InGaPSb (P4mm) was studied in DFT (PBEsol), where its elastic modulus C13 equals 37.56 GPa, its elastic modulus C33 equals 76.47 GPa, its elastic modulus C44 equals 10.10 GPa, its ν_VRH equals 0.376, its longitudinal sound velocity v_l (polycrystalline) equals 3.389 km s⁻¹ and its shear sound speed (polycrystalline) equals 1.510 km s⁻¹.
tetragonal MgHgS2 (P-4m2) ((001) biaxial strain, ε = +1%) was studied in DFT (PBEsol), where its elastic modulus C13 equals 50.21 GPa, its elastic modulus C33 equals 60.25 GPa, its elastic modulus C44 equals 24.24 GPa, its energy relative to the unstrained structure equals 0.669 meV per atom, its avg. in-plane stress (+ = tension) equals 0.448 GPa and its ν_VRH equals 0.366.
rhombohedral GaBP2 (R3m) was studied in PBE+D3(BJ), where its elastic modulus C13 equals 47.54 GPa, its elastic modulus C33 equals 284.4 GPa, its elastic modulus C44 equals 73.33 GPa, its ν_VRH equals 0.201, its Vickers hardness (empirical model) equals 12.24 GPa and its longitudinal sound velocity v_l (polycrystalline) equals 7.563 km s⁻¹.
hexagonal RbSnAs (P6_3mc) was studied in DFT-LDA, where its elastic modulus C13 equals 18.36 GPa, its elastic modulus C33 equals 48.15 GPa, its elastic modulus C44 equals 19.60 GPa, its ν_VRH equals 0.246, its longitudinal sound velocity v_l (polycrystalline) equals 3.381 km s⁻¹ and its shear sound speed (polycrystalline) equals 1.963 km s⁻¹.
Within r2SCAN meta-GGA, TaAs2 (I4/mmm) is found to have an elastic modulus C13 of 89.28 GPa, an elastic modulus C33 of 259.7 GPa, an elastic modulus C44 of 70.40 GPa, an isotropically averaged Drude plasma energy of 8.353 eV, an unscreened plasma energy in the basal plane of 8.443 eV and a free-carrier plasma energy in the c direction of 8.170 eV.
trigonal BeZnSeTe (P3m1) was studied in DFT (PBEsol), where its elastic modulus C13 equals 31.36 GPa, its elastic modulus C33 equals 138.3 GPa, its elastic modulus C44 equals 27.26 GPa, its ν_VRH equals 0.273, its longitudinal sound velocity v_l (polycrystalline) equals 4.534 km s⁻¹ and its shear sound speed (polycrystalline) equals 2.534 km s⁻¹.
rutile GeO2 (P4_2/mnm) (at 12 GPa) was studied in DFT (PBEsol), where its elastic modulus C13 equals 209.5 GPa, its elastic modulus C33 equals 602.3 GPa, its elastic modulus C44 equals 160.7 GPa and its ν_VRH equals 0.299. Experiment gives GeO2 (P42/mnm) at ambient pressure a C13 of 187.4 GPa (single crystal, ultrasonics). Experiment gives GeO2 (rutile structure, P42/mnm) at ambient pressure a C33 of 599.4 GPa (298 K) and a C44 of 161.5 GPa (298 K). Experiment gives GeO2 (tetragonal, P42/mnm) at ambient pressure a Poisson's ratio of 0.26 (isotropic average).
Within DFT (PBEsol), tetragonal NbW3 (P4/mmm) is found to have an elastic modulus C13 of 183.6 GPa, an elastic modulus C33 of 491.7 GPa, an elastic modulus C44 of 115.7 GPa, an isotropically averaged Drude plasma energy of 7.317 eV, an unscreened plasma energy in the basal plane of 7.281 eV and a free-carrier plasma energy in the c direction of 7.389 eV.
Within DFT (PBEsol), IrCu (P4/mmm) is found to have an elastic modulus C13 of 228.9 GPa, an elastic modulus C33 of 271.0 GPa, an elastic modulus C44 of 122.8 GPa, an isotropically averaged Drude plasma energy of 7.524 eV, an unscreened plasma energy in the basal plane of 8.051 eV and a free-carrier plasma energy in the c direction of 6.338 eV.
Within DFT (PBEsol), hexagonal AgCuAl2 (P-6m2) is found to have an elastic modulus C13 of 77.48 GPa, an elastic modulus C33 of 214.0 GPa, an elastic modulus C44 of 38.65 GPa, a ν_VRH of 0.335, a longitudinal sound velocity v_l (polycrystalline) of 5.187 km s⁻¹ and a shear sound speed (polycrystalline) of 2.586 km s⁻¹.
tetragonal TaMo2 (I4/mmm) was studied in DFT (PBEsol), where its elastic modulus C13 equals 166.2 GPa, its elastic modulus C33 equals 436.3 GPa, its elastic modulus C44 equals 103.1 GPa, its ν_VRH equals 0.305, its longitudinal sound velocity v_l (polycrystalline) equals 5.678 km s⁻¹ and its shear sound speed (polycrystalline) equals 3.008 km s⁻¹.
rhombohedral AlTiC2 (R-3m) was studied in DFT (PBEsol), where its elastic modulus C13 equals 164.2 GPa, its elastic modulus C33 equals 333.8 GPa, its elastic modulus C44 equals 86.89 GPa, its isotropically averaged Drude plasma energy equals 5.687 eV, its unscreened plasma energy in the basal plane equals 6.202 eV and its free-carrier plasma energy in the c direction equals 4.483 eV.
KLaS2 (R-3m) was studied in DFT (PBEsol), where its elastic modulus C13 equals 23.42 GPa, its elastic modulus C33 equals 56.40 GPa, its elastic modulus C44 equals 22.24 GPa, its ν_VRH equals 0.253, its longitudinal sound velocity v_l (polycrystalline) equals 4.504 km s⁻¹ and its shear sound speed (polycrystalline) equals 2.590 km s⁻¹.
rhombohedral ZnGeN2 (R-3m) ((0001) biaxial strain, ε = +1.2%) was studied in DFT (PBEsol), where its elastic modulus C13 equals 87.48 GPa, its elastic modulus C33 equals 397.6 GPa, its elastic modulus C44 equals 49.45 GPa, its energy relative to the unstrained structure equals 3.867 meV per atom, its avg. in-plane stress (+ = tension) equals 6.043 GPa and its ν_VRH equals 0.299.
Within DFT (PBEsol), hexagonal La2O2S (at 8 GPa) is found to have an elastic modulus C13 of 103.5 GPa, an elastic modulus C33 of 200.1 GPa, an elastic modulus C44 of 79.38 GPa, a ν_VRH of 0.316, a longitudinal sound velocity v_l (polycrystalline) of 5.936 km s⁻¹ and a shear sound speed (polycrystalline) of 3.077 km s⁻¹.
Within DFT (PBEsol), hexagonal NbTiN2 (P-6m2) is found to have an elastic modulus C13 of 157.7 GPa, an elastic modulus C33 of 653.9 GPa, an elastic modulus C44 of 125.4 GPa, an isotropically averaged Drude plasma energy of 4.368 eV, an unscreened plasma energy in the basal plane of 3.533 eV and a free-carrier plasma energy in the c direction of 5.681 eV. Measurements on Ti0.5Nb0.5N (alloy, Fm-3m) find a plasma energy of 8.67 eV (film, ellipsometry).